First-principles data

* P6322 SrTa4O11(10-12) on P31c Ge3N4(10-10): r2SCAN+rVV10 work of separation 2.11 J/m², shortest distance across 1.71 Å, interface dipole -0.107 eV
* H8Rb3Ta (space group C2/c, monoclinic): r²SCAN hole mass (at 7° from [101]) 8.8 m_e, hole mass (along b) 11 m_e, hole mass (at 8° from [10−1]) 15 m_e
* β-arsenic tritelluride (space group R-3m, rhombohedral), +0.8% uniaxial strain along [0001]: SCAN+rVV10 volume 27.8 Å³/atom; vs experimental value: unstrained As2Te3 (C2/m): volume 28.25 Å³/atom (diffraction)
* B6YZr2 (space group P6/mmm, hexagonal): r²SCAN elastic constant (C11) 508 GPa, elastic constant (C12) 45.8 GPa, elastic constant (C13) 105 GPa, elastic constant (C33) 408 GPa, elastic constant (C44) 226 GPa